Calculated properties

When cesium silver gallium fluoride (Cs2AgGaF6) (space group #186) is calculated with r2SCAN+rVV10, the highest vibration at Γ, without the longitudinal shift is 546 cm⁻¹.

We ran r2SCAN+rVV10 on Be3Br4Po (space group #1) and found that its density is 4.66 g/cm³, its energy above competing phases is 86 meV/atom and its cohesive energy is 3.30 eV/atom.

When cesium cobalt chloride (CsCoCl4) (space group #88) (double counting: following, kelvin: 600) is calculated with PBEsol+DMFT at 600 K, paramagnetic, the gap of the paramagnet by DMFT is 1.5 eV, the paramagnet's largest lasting local moment along one axis by DMFT is 3.7 μB and the largest instantaneous local moment along one axis by DMFT is 3.72 μB.

We ran r2SCAN on Cu2O, doped with 10^15 cm⁻³ Sr, grown at 860 °C with anion share 1 and 10^0 bar of hydrogen, annealed at 500 °C (remark: hydrogen from H2 or its compound with the anion, whichever gives it the lower chemical potential; in holes, at the solubility limit) and found that its log10 of the doping limit per cm³ is 20.23.

When silver magnesium fluoride (AgMgF5) (space group #11) is calculated with r2SCAN meta-GGA, the theoretical Kane energy of the transition across the least direct gap is 0.04 eV.

We ran HSE06+D3 on Zn2ZrON2 (space group P3m1) and found that its volume is 12.0 Å³/atom.

When β-PtO2 (space group Pnnm) (no spin) is calculated with r2SCAN meta-GGA, the theoretical least direct gap is 1.09 eV.

We ran DFT (PBE) on NiCN2 (nickel carbodiimide) (space group #194) and found that its formation energy is 0.29 eV/atom.

We ran r2SCAN meta-GGA on L21 Ag2InLa and found that its volume is 23.3 Å³/atom. In the lab, it shows a volume of 22.90 Å³/atom (diffraction).

When BaP2Se4Si3 (space group #5) (pair: P Se) is calculated with PET-MAD, in a cluster expansion on structures that the potential relaxed and DFT didn't (remark: or higher), the disordering temperature by a learned potential's cluster expansion is 4000 K and the temperature of full disorder by a learned potential's cluster expansion is 4000 K.

When Al2AsInSb2 (space group #119) (constrained to the GaAl2AsSb2 lattice) is calculated with TPSS, the theoretical smallest direct gap is 0.599 eV.

When Zr4CN3 (space group Pm-3m) is calculated with PET-OMAD-S (machine-learned potential), the shear modulus (Hill average) is 141.3 GPa, the Young's modulus (Hill average) is 352.3 GPa, the elastic constant C11 is 504.0 GPa, the elastic constant C12 is 95.30 GPa, the elastic constant C44 is 110.0 GPa and the Poisson's ratio (Hill average) is 0.246.